Simulation summary

r2SCAN, harmonic gives MgMoN2 (space group P63/mmc) a r2SCAN first phonon gap ω_top/ω_bottom (no gap = 1) of 1.11, a DFT-r2SCAN zero point energy of 84.8 meV atom⁻¹ and a vibrational contribution to the entropy at 298 K using the r²SCAN functional of 48.8 J/(mol K). r2SCAN+U predicts that tetragonal spinel iron chromite (FeCr2O4) has a constant-volume heat capacity at 50 K of 11.2 J/(mol K), a constant-volume heat capacity at 100 K of 38.5 J/(mol K), a constant-volume heat capacity at 200 K of 94.5 J/(mol K), a constant-volume heat capacity at 298 K of 127.4 J/(mol K), a constant-volume heat capacity at 600 K of 160.3 J/(mol K) and a constant-volume heat capacity at 1000 K of 169.4 J/(mol K). Experimentally, FeCr2O4 (Fd-3m) has a heat capacity of 133.6 J/(mol K) (298.15 K, evaluated compilation).